{"compound": "Rb(NH3)2Te", "space_group": "#15", "method": "r2SCAN+rVV10", "ΔE_hull [meV per atom]": 20, "cohesive energy [eV/atom]": 3.17, "DOS at EF [per eV per atom]": 0.011, "band value of the electronic specific heat coefficient [mJ/(mol K²)]": 0.2, "ρ_calc [g/cm3]": 3.00, "E_form (SOC) [eV/atom]": -0.478}
{"compound": "HfZnAl", "space_group": "#194", "method": "r2SCAN", "ΔE_hull [meV per atom]": 23, "cohesive energy [eV/atom]": 4.22, "DOS at EF [per eV per atom]": 0.32, "band value of the electronic specific heat coefficient [mJ/(mol K²)]": 2.25, "ρ_calc [g/cm3]": 8.88, "E_form (SOC) [eV/atom]": -0.412}
{"compound": "Fe3ZnGe", "space_group": "#166", "method": "r2SCAN", "ΔE_hull [meV per atom]": 144, "cohesive energy [eV/atom]": 3.79, "DOS at EF [per eV per atom]": 0.54, "band value of the electronic specific heat coefficient [mJ/(mol K²)]": 6.30, "ρ_calc [g/cm3]": 7.44}
{"compound": "Ni5GaSe8", "space_group": "F-43m", "method": "r2SCAN", "ΔE_hull [meV per atom]": 36, "cohesive energy [eV/atom]": 3.70, "DOS at EF [per eV per atom]": 0.35, "band value of the electronic specific heat coefficient [mJ/(mol K²)]": 11.5, "ρ_calc [g/cm3]": 6.27}
{"compound": "La6Pd13Zn4", "space_group": "#229", "method": "r2SCAN", "ΔE_hull [meV per atom]": 0.0, "cohesive energy [eV/atom]": 4.42, "DOS at EF [per eV per atom]": 0.39, "band value of the electronic specific heat coefficient [mJ/(mol K²)]": 20.9, "ρ_calc [g/cm3]": 8.98}
{"compound": "SrPd2Sn2", "space_group": "#12", "method": "r2SCAN", "ΔE_hull [meV per atom]": 11, "cohesive energy [eV/atom]": 4.04, "DOS at EF [per eV per atom]": 0.37, "band value of the electronic specific heat coefficient [mJ/(mol K²)]": 4.40, "ρ_calc [g/cm3]": 7.47, "E_form (SOC) [eV/atom]": -0.732}
{"compound": "6R-TaSe2", "measured": "TaSe2 (2H, P63/mmc): density = 8.66 g/cm³; TaSe2 (P63/mmc): Sommerfeld coefficient = 4.5 mJ/(mol K²) (with the Fermi surface partly gapped by charge-density waves, from the heat capacity)", "method": "r2SCAN+rVV10", "ΔE_hull [meV per atom]": 9, "cohesive energy [eV/atom]": 5.51, "DOS at EF [per eV per atom]": 0.50, "band value of the electronic specific heat coefficient [mJ/(mol K²)]": 3.57, "ρ_calc [g/cm3]": 8.49}
{"compound": "CoCu2Al7", "space_group": "#128", "method": "r2SCAN", "ΔE_hull [meV per atom]": 10, "cohesive energy [eV/atom]": 4.03, "DOS at EF [per eV per atom]": 0.26, "band value of the electronic specific heat coefficient [mJ/(mol K²)]": 6.0, "ρ_calc [g/cm3]": 4.36}
{"compound": "AuSbAs", "space_group": "#198", "method": "r2SCAN", "ΔE_hull [meV per atom]": 27, "cohesive energy [eV/atom]": 2.97, "DOS at EF [per eV per atom]": 0.47, "band value of the electronic specific heat coefficient [mJ/(mol K²)]": 3.33, "ρ_calc [g/cm3]": 9.55, "E_form (SOC) [eV/atom]": -0.039}
{"compound": "Ni5Zn4In", "space_group": "#123", "method": "r2SCAN", "ΔE_hull [meV per atom]": 42, "cohesive energy [eV/atom]": 3.36, "DOS at EF [per eV per atom]": 0.55, "band value of the electronic specific heat coefficient [mJ/(mol K²)]": 13.1, "ρ_calc [g/cm3]": 9.06}
{"compound": "BaIrGa2", "space_group": "#63", "method": "r2SCAN", "ΔE_hull [meV per atom]": 30, "cohesive energy [eV/atom]": 4.30, "DOS at EF [per eV per atom]": 0.48, "band value of the electronic specific heat coefficient [mJ/(mol K²)]": 4.52, "ρ_calc [g/cm3]": 8.35, "E_form (SOC) [eV/atom]": -0.583}
{"compound": "ZrIrPdCu", "space_group": "#47", "method": "r2SCAN", "ΔE_hull [meV per atom]": 43, "cohesive energy [eV/atom]": 5.82, "DOS at EF [per eV per atom]": 0.19, "band value of the electronic specific heat coefficient [mJ/(mol K²)]": 1.84, "ρ_calc [g/cm3]": 12.37, "E_form (SOC) [eV/atom]": -0.609}
{"compound": "Hg2AuInS4", "space_group": "I-42m", "method": "r2SCAN+rVV10", "ΔE_hull [meV per atom]": 106, "cohesive energy [eV/atom]": 2.81, "DOS at EF [per eV per atom]": 0.006, "band value of the electronic specific heat coefficient [mJ/(mol K²)]": 0.120, "ρ_calc [g/cm3]": 7.07, "E_form (SOC) [eV/atom]": -0.284}
{"compound": "La4PdPTe2", "space_group": "#10", "method": "r2SCAN+rVV10", "ΔE_hull [meV per atom]": 74, "cohesive energy [eV/atom]": 5.29, "DOS at EF [per eV per atom]": 0.69, "band value of the electronic specific heat coefficient [mJ/(mol K²)]": 13.04, "ρ_calc [g/cm3]": 6.41, "E_form (SOC) [eV/atom]": -1.548}
{"compound": "Ca2Zn3Sn6", "space_group": "#63", "method": "r2SCAN", "ΔE_hull [meV per atom]": 35, "cohesive energy [eV/atom]": 2.85, "DOS at EF [per eV per atom]": 0.23, "band value of the electronic specific heat coefficient [mJ/(mol K²)]": 5.9, "ρ_calc [g/cm3]": 6.07, "E_form (SOC) [eV/atom]": -0.294}
{"compound": "Ba2MgPt3Sb4", "space_group": "P-4m2", "method": "r2SCAN+rVV10", "ΔE_hull [meV per atom]": 32, "cohesive energy [eV/atom]": 4.48, "DOS at EF [per eV per atom]": 0.28, "band value of the electronic specific heat coefficient [mJ/(mol K²)]": 6.7, "ρ_calc [g/cm3]": 9.20, "E_form (SOC) [eV/atom]": -0.881}
{"compound": "ZrTi2Ni4As4", "space_group": "Pm", "method": "r2SCAN", "ΔE_hull [meV per atom]": 29, "cohesive energy [eV/atom]": 4.88, "DOS at EF [per eV per atom]": 0.23, "band value of the electronic specific heat coefficient [mJ/(mol K²)]": 6.1, "ρ_calc [g/cm3]": 7.21}
{"compound": "BaNdCo2O5", "space_group": "#123", "method": "r2SCAN+U", "ΔE_hull [meV per atom]": 15, "DOS at EF [per eV per atom]": 0.11, "band value of the electronic specific heat coefficient [mJ/(mol K²)]": 2.34, "ρ_calc [g/cm3]": 6.74, "net magnetisation without the 4f contribution [μB per formula unit]": 0.00}
{"compound": "NiPtAu2", "space_group": "#160", "method": "r2SCAN", "ΔE_hull [meV per atom]": 77, "cohesive energy [eV/atom]": 4.28, "DOS at EF [per eV per atom]": 0.42, "band value of the electronic specific heat coefficient [mJ/(mol K²)]": 3.96, "ρ_calc [g/cm3]": 17.3, "E_form (SOC) [eV/atom]": 0.012}
{"compound": "CuMnSnTe3", "space_group": "#11", "method": "r2SCAN+rVV10", "ΔE_hull [meV per atom]": 53, "cohesive energy [eV/atom]": 3.36, "DOS at EF [per eV per atom]": 0.31, "band value of the electronic specific heat coefficient [mJ/(mol K²)]": 4.38, "ρ_calc [g/cm3]": 6.45, "E_form (SOC) [eV/atom]": -0.261}
{"compound": "CaYAuSi3", "space_group": "#69", "method": "r2SCAN", "ΔE_hull [meV per atom]": 5, "cohesive energy [eV/atom]": 4.70, "DOS at EF [per eV per atom]": 0.38, "band value of the electronic specific heat coefficient [mJ/(mol K²)]": 5.34, "ρ_calc [g/cm3]": 5.58, "E_form (SOC) [eV/atom]": -0.778}
{"compound": "Tl2Mn2ZrSe4", "space_group": "C2/m", "method": "r2SCAN", "ΔE_hull [meV per atom]": 57, "cohesive energy [eV/atom]": 3.84, "DOS at EF [per eV per atom]": 0.11, "band value of the electronic specific heat coefficient [mJ/(mol K²)]": 2.25, "ρ_calc [g/cm3]": 6.90, "E_form (SOC) [eV/atom]": -0.869}
{"compound": "HfNi2ZnSb2", "space_group": "#122", "method": "r2SCAN", "ΔE_hull [meV per atom]": 9, "cohesive energy [eV/atom]": 4.19, "DOS at EF [per eV per atom]": 0.04, "band value of the electronic specific heat coefficient [mJ/(mol K²)]": 0.48, "ρ_calc [g/cm3]": 9.27, "E_form (SOC) [eV/atom]": -0.484}
{"compound": "Ce6PaS12", "space_group": "#148", "method": "r2SCAN+rVV10", "ΔE_hull [meV per atom]": 20, "cohesive energy [eV/atom]": 5.93, "DOS at EF [per eV per atom]": 1.06, "band value of the electronic specific heat coefficient [mJ/(mol K²)]": 47.5, "ρ_calc [g/cm3]": 4.83, "E_form (SOC) [eV/atom]": -2.254}
{"compound": "TaNb12Bi3", "space_group": "#47", "method": "r2SCAN", "ΔE_hull [meV per atom]": 0.0, "cohesive energy [eV/atom]": 5.80, "DOS at EF [per eV per atom]": 0.55, "band value of the electronic specific heat coefficient [mJ/(mol K²)]": 20.6, "ρ_calc [g/cm3]": 10.49, "E_form (SOC) [eV/atom]": -0.023}
{"compound": "Nb2IrGa3", "space_group": "P63/mmc", "method": "r2SCAN", "ΔE_hull [meV per atom]": 0.0, "cohesive energy [eV/atom]": 5.26, "DOS at EF [per eV per atom]": 0.40, "band value of the electronic specific heat coefficient [mJ/(mol K²)]": 5.64, "ρ_calc [g/cm3]": 10.61, "E_form (SOC) [eV/atom]": -0.510}
{"compound": "LaPtSi3", "space_group": "I4mm", "method": "r2SCAN", "ΔE_hull [meV per atom]": 0.0, "cohesive energy [eV/atom]": 5.61, "DOS at EF [per eV per atom]": 0.25, "band value of the electronic specific heat coefficient [mJ/(mol K²)]": 3.00, "ρ_calc [g/cm3]": 7.56, "E_form (SOC) [eV/atom]": -0.880}
{"compound": "YZrGe4", "space_group": "#38", "method": "r2SCAN", "ΔE_hull [meV per atom]": 6, "cohesive energy [eV/atom]": 4.87, "DOS at EF [per eV per atom]": 0.26, "band value of the electronic specific heat coefficient [mJ/(mol K²)]": 3.66, "ρ_calc [g/cm3]": 6.59}
{"compound": "Y3Pd2Ga4", "space_group": "#12", "method": "r2SCAN", "ΔE_hull [meV per atom]": 1, "cohesive energy [eV/atom]": 4.43, "DOS at EF [per eV per atom]": 0.28, "band value of the electronic specific heat coefficient [mJ/(mol K²)]": 6.03, "ρ_calc [g/cm3]": 6.98}
{"compound": "CrPt6In", "space_group": "#123", "method": "r2SCAN", "ΔE_hull [meV per atom]": 7, "cohesive energy [eV/atom]": 5.37, "DOS at EF [per eV per atom]": 1.17, "band value of the electronic specific heat coefficient [mJ/(mol K²)]": 22.00, "ρ_calc [g/cm3]": 17.91, "E_form (SOC) [eV/atom]": -0.354}
{"compound": "Ag2BiGeTe4", "space_group": "#121", "method": "r2SCAN+rVV10", "ΔE_hull [meV per atom]": 135, "cohesive energy [eV/atom]": 2.88, "DOS at EF [per eV per atom]": 0.30, "band value of the electronic specific heat coefficient [mJ/(mol K²)]": 5.68, "ρ_calc [g/cm3]": 6.28, "E_form (SOC) [eV/atom]": -0.011}
{"compound": "Mg2Rh2Ge", "space_group": "#71", "method": "r2SCAN", "ΔE_hull [meV per atom]": 68, "cohesive energy [eV/atom]": 4.17, "DOS at EF [per eV per atom]": 0.41, "band value of the electronic specific heat coefficient [mJ/(mol K²)]": 4.80, "ρ_calc [g/cm3]": 6.46}